Crystal	Symmetry	System	Theory	Remark	Result	measured
BaLaMnS4	Cmcm	-	DFT (r2SCAN)	-	g(E_F) 0.13 per eV per atom	-
ordered Ga0.75Al0.25N	I-42m	+1.2% biaxial strain in the (001) plane	DFT (r2SCAN)	-	lowest Γ-point phonon frequency excluding acoustic modes (imaginary reported as negative) 212.1 cm^-1; mean κ_lat (T = 300 K) 110.0 W/m-K; κ_L perpendicular to c at 300 K 111.6 W/m-K; κ_ph ∥ c at 300 K 106.9 W/m-K; lattice thermal conductivity (κ_xx + κ_yy + κ_zz)/3 at 300 K with one isotope per element 119.5 W/m-K	-
PbMg3Br8	R-3m	-	r2SCAN+rVV10 shifted to the HSE06 gap	-	refractive index n (λ → ∞) 1.95; ion-clamped dielectric constant 3.79; refractive index at 589 nm 2.00; birefringence Δn at long wavelengths 0.066; birefringence value (Δn) at λ = 589 nm 0.074; Abbe number 25	-
chalcopyrite cadmium germanium phosphide	I-42d	on the r2SCAN structure	r2SCAN0	-	computed VBM–CBM gap 2.52 eV	band gap = 1.72 eV (chalcopyrite)
V5W2Mo	I4/mmm	-	DFT (r2SCAN)	-	g(E_F) 1.06 per eV per atom	-
B2 cobalt aluminide	Pm-3m	-	DFT (PBEsol)	-	ΔH_f -0.62 eV/atom	formation enthalpy = -26.4 kcal/mol (298 K)
K2C2	I41/acd	-	DFT (r2SCAN)	-	atomic volume 26.3 Å^3/atom	volume = 26.00 Å³/atom (diffraction)
P63/mmc V2AlC(0001) on P63/mmc AgCoO2(0001)	-	-	r2SCAN+rVV10	-	minimum distance across the interface d_min 2.70 Å; interface dipole Δ 0.993 eV	-
Sc3ZnGa	Cmcm	-	DFT (r2SCAN)	-	principal component of the electric field gradient at the zinc site -1.50 ×10²¹ V/m²; Zn-site field-gradient asymmetry parameter 0.03; magnitude of e²qQ/h at the Zn site 4.43 MHz; highest nuclear quadrupole resonance frequency of zinc 1.33 MHz; principal component of the electric field gradient at the gallium site -0.37 ×10²¹ V/m²; Ga-site field-gradient asymmetry parameter 0.28	-
Cs2AuAs	Cmcm	at 2 GPa	DFT (r2SCAN)	-	unit-cell edge length a 10.82 Å; b-axis lattice constant 7.740 Å; c-axis length 6.440 Å; ρ 6.620 g/cc; ⟨d_NN⟩ 3.057 Å; min. As–1NN distance 2.493 Å	-
Y2Cu3Zn4Al	P-4m2	point defect Cu_{Zn}× (site 1 of 3), 40-atom cell	hybrid DFT (HSE06)	-	electronic density of states near the Fermi level (within about 0.4 eV) 0.446 states/eV per atom	-
Sr2Rh3	Cmce	-	DFT (r2SCAN)	-	distance between nearest rhodium atoms 2.55 Å; distance between the nearest strontium and rhodium atoms 3.12 Å	-
PdPt	I41/amd	-	DFT (r2SCAN)	-	interband part of Im ε(ω) at a photon energy of 3 eV 12; interband part of Im ε(ω) at a photon energy of 5 eV 4.4	-
GaCrWO6	P42nm	-	r2SCAN+U	-	maximum sphere-projected spin moment 2.41 Bohr magnetons; total energy of the lowest non-AM ordering minus that of the lowest AM ordering -0.4 meV per magnetic atom	-
CdAsP	I212121	(001) surface, ending in P over 2 Cd, from the bulk band edges	hybrid DFT (HSE06)	-	VBM depth below vacuum 5.56 eV	-
Sr3Nb6F20	P-3c1	-	DFT (r2SCAN)	-	r2SCAN electronic dielectric constant 2.77	-
beta-boron oxide	Cmc21	-	hybrid DFT (HSE06)	-	ion-clamped dielectric constant 2.86; refractive index 1.69; refractive index anisotropy (Δn) 0.030; below-gap reflectance 0.066; electronic polarizability α_e 3.40 Å³ per formula unit	B2O3 (amorphous): refractive index = 1.45; B2O3 (hexagonal, P3121): size of the birefringence = 0.033
ferroelectric strontium bismuth tantalate	-	-	DFT (r2SCAN)	-	average Bader charge of Sr 1.63 e; average Bader charge of Bi 1.98 e; average Bader charge of Ta 3.02 e; average Bader charge of O -1.29 e	-
Ba2MgAu	P4/mmm	-	DFT (r2SCAN)	-	ρλ product along the least favorable axis 15.3 ×10⁻¹⁶ Ω m²	-
Ni(111) on MoO3(100) (molybdite structure)	-	-	r2SCAN+rVV10	-	equilibrium interface separation d_eq 1.70 Å	-
La4RhGa12	Im-3m	-	DFT (r2SCAN)	-	lanthanum 5d occupation number per atom 2.5; E_F-referenced center of mass of the occupied La 5d partial DOS -2.44 eV; lanthanum 4f occupation number per atom 0.2; E_F-referenced center of mass of the occupied La 4f partial DOS -1.42 eV; rhodium 4d occupation number per atom 8.3; E_F-referenced center of mass of the occupied Rh 4d partial DOS -2.33 eV	-
DyBiSbAsSe6	P21/m	-	r2SCAN with the gap of HSE06, with independent particles	-	optical constant k of the film at 365 nm 2.57; refractive index n of the film at 365 nm 3.94	-
MoGa5	P6322	-	DFT (r2SCAN)	-	g(E_F) 0.14 per eV per atom	-
Cu3SbS4	Pmn21	point defect Cu_{Sb}, in the growth that favours it most	r2SCAN with HSE06 band edges	Its formation energy is below zero at every Fermi level, so either the crystal takes up this defect in bulk, or a competing phase that would limit it isn't listed	formation energy (charge +1, Fermi level at VBM) 0.12 eV; formation energy (charge 0, Fermi level at VBM) -0.11 eV; formation energy (charge -2, Fermi level at VBM) 1.41 eV	-
LaY3Pd12	P4/mmm	-	DFT (r2SCAN)	-	unscreened Drude ħω_p 4.29 eV; lowest unscreened intraband plasma energy over electric-field directions 4.15 eV; energy of the lowest-lying plasmon 1.01 eV; transparency window width above the plasmon energy 0.00 eV; absorptance averaged over the solar spectrum in the opaque limit 52 %; visible light transmittance of a 10 nm film 20 %	-
Pt9InSn2	P4/mmm	-	DFT (r2SCAN)	-	lightness (L*) 85; CIE 1976 a* coordinate -4; b* (CIELAB color) 5; CIELAB chroma C* 6	-
MgZn5Te6	P3m1	point defect Al_{Zn} (site 2 of 5), 1 in 15	DFT (r2SCAN)	-	substitution energy 1.36 eV	-
double perovskite Sr2TmRuO6	-	-	DFT (r2SCAN)	-	Weiss temperature neglecting the 4f magnetic moments -225 K	-
Nb2Pd4Au3	C2/m	-	DFT (r2SCAN)	-	elastic stiffness constant C44 106 GPa; elastic stiffness constant C55 57.5 GPa; elastic stiffness constant C66 101 GPa; elastic stiffness constant C15 16.8 GPa; elastic stiffness constant C25 1.0 GPa; elastic stiffness constant C35 -15.0 GPa	-
Cu3SiTe	P1	-	r2SCAN+rVV10	-	atomic volume 17.8 Å^3/atom	-
BaAg4Zn2	I4/mmm	-	DFT (r2SCAN)	-	plasma frequency 4.44 eV; √⟨v_F²⟩ 7.19 ×10⁵ m/s; interconnect figure of merit ρλ 19.8 ×10⁻¹⁶ Ω m²; ω_p,min 4.31 eV; highest plasma frequency ω_p in any direction 4.69 eV; ρ × λ (best axis) 18.2 ×10⁻¹⁶ Ω m²	-
Sc7Ga(AsO4)8	P-4m2	(110) surface	DFT (r2SCAN)	-	specific surface energy 0.90 J m-2	-